Calculated properties

- Gd3TiO in P-4m2: PBEsol+DMFT γel 12.785 mJ/(mol K²)
- Ni3AuSb8 in R-3: PBEsol+DMFT γel 11.94 mJ/(mol K²)
- Fe5Al4Si in P4/mmm: PBEsol+DMFT γel 46.27 mJ/(mol K²)
- orthorhombic VB in No. 62, using the MnB cell parameters: PBEsol+DMFT γel 1.172 mJ/(mol K²)
- tetragonal Mn3TaTi2 in No. 123: PBEsol+DMFT γel 14.496 mJ/(mol K²)
- cubic GaCr6Ge in No. 200: PBEsol+DMFT γel 19.472 mJ/(mol K²)
- tetragonal Al4Co5Ta in No. 123, under 12 GPa pressure: PBEsol+DMFT γel 9.68 mJ/(mol K²)
- rhombohedral MoScO2 in No. 166: PBEsol+DMFT γel 6.944 mJ/(mol K²)
- trigonal TiTa2Ba3O9 in No. 164: PBEsol+DMFT γel 15.06 mJ/(mol K²)
- monoclinic Bi2Fe2Sr2N in No. 12: PBEsol+DMFT (remark: not the ground state) γel 38.822 mJ/(mol K²)
- TaCo5 in Cmmm: PBEsol+DMFT γel 56.262 mJ/(mol K²)
- cubic Pt3Nb in No. 221: PBEsol+DMFT γel 17.720 mJ/(mol K²)
- VRe in R-3m: PBEsol+DMFT γel 4.784 mJ/(mol K²)
- Cu3Au-type Pt3Ti, uniaxially strained by -2% along [111]: PBEsol+DMFT γel 3.164 mJ/(mol K²)
- orthorhombic FeLiN in No. 31: PBEsol+DMFT γel 9.504 mJ/(mol K²)
- cubic MnGe in No. 198, uniaxially strained by -1.5% along [001]: PBEsol+DMFT γel 19.166 mJ/(mol K²); vs observed: unstrained MnGe (P213): Sommerfeld coefficient 16 mJ/(mol K²)
- orthorhombic RuTa5 in No. 65, uniaxially strained by +1.5% along [100]: PBEsol+DMFT γel 11.244 mJ/(mol K²)
- hexagonal Co3W in No. 187: PBEsol+DMFT γel 37.000 mJ/(mol K²)
- tetragonal RuTa2 in No. 139: PBEsol+DMFT γel 9.021 mJ/(mol K²)
- orthorhombic MoNbSe3Te in No. 44: PBEsol+DMFT γel 7.452 mJ/(mol K²)
- tetragonal NiLaAs2 in No. 129, (100) face, d_slab = 9.9 Å: PBEsol+DMFT γel 11.452 mJ/(mol K²)
- Co8Ga in I4/mmm, (001) surface, 3.5 Å film: PBEsol+DMFT γel 399.51 mJ/(mol K²)
- CoV2S6 in C2/m: PBEsol+DMFT γel 22.626 mJ/(mol K²)
- tetragonal Ru2LaSiAs in No. 107, (100) face, d_slab = 10.5 Å: PBEsol+DMFT γel 4.720 mJ/(mol K²)